Simulation summary

Calculations on hollandite KCr4O8 with r²SCAN+U yield a density ρ of 4.43 g/cc, an E_hull (compound itself excluded from the hull) of 8 meV/atom and a D(EF) of 0.22 per eV per atom.
Calculations on cadmium(II) telluride with Stillinger-Weber (force field) yield a Voigt–Reuss–Hill shear modulus of 19.92 GPa, an isotropic Young's modulus in the Voigt–Reuss–Hill (VRH) scheme of 51.71 GPa, an elastic constant C11 of 63.37 GPa, an elastic constant C12 of 32.25 GPa, an elastic constant C44 of 23.50 GPa and a ν_VRH of 0.298. In the lab, it shows a shear modulus of 14.2 GPa, a Young's modulus of 37 GPa (zincblende), a C11 of 53.3 GPa (single crystal, 293 K, ultrasonic), a C12 of 36.5 GPa (zinc blende), a C44 of 20.4 GPa (cubic) and a Poisson's ratio of 0.4.
With DFT (r2SCAN), we obtain for Ru3Sn3As4 (space group Im-3m, cubic) a V/N of 18.2 Å³ per atom.
With GLLB-SC, we obtain for cassiterite (stannic oxide) (at 6 GPa) a directional harmonic mean hole mass ⟨1/mh*⟩⁻¹ of 1.833 m₀.
Calculations on calcia with DFT (PBEsol) yield a Voigt–Reuss–Hill shear modulus of 80.17 GPa, an isotropic Young's modulus in the Voigt–Reuss–Hill (VRH) scheme of 195.4 GPa, an elastic constant C11 of 230.0 GPa, an elastic constant C12 of 58.83 GPa and an elastic constant C44 of 76.74 GPa. When it is measured, the shear modulus is 76.1 GPa (polycrystal, 298 K), the Young's modulus is 200 GPa (ceramic), the C11 is 219.4 GPa (Brillouin scattering), the C12 is 60 GPa (lime, single crystal, 298 K) and the C44 is 81 GPa (NaCl type, single crystal, 298 K, adiabatic).
Calculations on KFe2SbO5 (space group R3, rhombohedral) with r²SCAN+U yield a V/N of 15.4 Å³ per atom.
With DFT (PBEsol), we obtain for zincblende cadmium(II) selenide (+1.6% biaxial strain in the (001) plane) a density ρ of 5.585 g/cc, an average nearest-neighbor distance of 2.645 angstrom, a distance from cadmium to the closest atom in its first coordination shell of 2.645 angstrom, a maximum distance from Cd to its first-shell neighbors of 2.645 angstrom and a strain component in the direction normal to (001) of -2.361 %. When unstrained CdSe (zinc blende, F-43m) is measured, the density is 5.66 g/cm³.
Calculations on VAuBe4 (space group P-3m1) with DFT (r2SCAN) yield a density ρ of 7.67 g/cc, an E_hull (compound itself excluded from the hull) of -18 meV/atom, a cohesive energy of 4.09 eV per atom and a D(EF) of 0.43 per eV per atom.